Simulation summary

[r2SCAN+rVV10] zirconium tin nitride ZrSn2N4 in Imma, no. 74: volume = 13 Å³/atom
[r2SCAN meta-GGA] Hf-V-Ga compound HfV2Ga4 in I4/mmm, no. 139: volume = 15 Å³/atom
[r2SCAN+rVV10] potassium magnesium oxide K6MgO4 in P6_3mc, no. 186: volume = 18 Å³/atom
[DFT-LDA] cesium lead bromide CsPbBr3 in I4/mcm, no. 140, -0.8% biaxial strain in the (110) plane: volume = 37 Å³/atom [measured: unstrained CsPbBr3 (Pnma): volume 39.66 Å³/atom (293 K, diffraction)]
[HSE06 hybrid DFT] Pb6SSeTe4 in Cm, no. 8: volume = 33 Å³/atom
[r2SCAN meta-GGA] KBeH3 in P21/c: volume = 13 Å³/atom
[DFT (PBEsol)] SnSiO4 in Cmmm, no. 65: volume = 10 Å³/atom
[r2SCAN meta-GGA] calcium copper silicide CaCu2Si in Pnma, no. 62: volume = 17 Å³/atom